Calculations on yttrium monoaluminate (No. 74) with r2SCAN yield an Al–O nearest-neighbor distance of 1.88 Å and an Y–O nearest-neighbor distance of 2.23 Å.
With r2SCAN+rVV10, we obtain for SrBi2O(BO3)2 (No. 176) (remark: without LO-TO splitting) a highest phonon wavenumber at q = 0 (without LO–TO splitting) of 1356 1/cm.
With HSE06, we obtain for Li3Sr2IrO6 (P-1) a calculated energy gap of 1.88 eV.
With r2SCAN+rVV10, we obtain for C16H16N4O6S2 (No. 2) an occupation n_2p per C atom of 2.8, a barycentre of the filled part of the C 2p band referenced to the valence band edge Ev of -5.06 eV, an occupation n_1s per H atom of 0.6, a barycentre of the filled part of the H 1s band referenced to the valence band edge Ev of -7.06 eV, an occupation n_2p per O atom of 4.9 and a barycentre of the filled part of the O 2p band referenced to the valence band edge Ev of -3.22 eV.
Experiment gives Ce2Sb (I4/mmm) a volume of 30.65 Å³/atom (293 K, diffraction). Calculations on Ce2Sb (No. 139) with r2SCAN+rVV10 yield a volume of 30.3 Å³/atom.
With r2SCAN, we obtain for Ca3AuIn2 (No. 123) a L* of 80, an a* of 7, a b* of 7 and a CIELAB chroma C* of 10.
Calculations on YIrBi (F-43m) with r2SCAN+rVV10 yield a plasma frequency of 4.30 eV, an RMS Fermi velocity of 4.52 ×10⁵ m/s and a λ × ρ0 of 12.7 ×10⁻¹⁶ Ω m².
Calculations on W2NiSi (P4/mmm) with HISS yield a mean density of states in a window of roughly ±0.2 eV centred on EF of 0.366 states/eV per atom and a ⟨vF⟩ of 6.591 10⁵ m/s.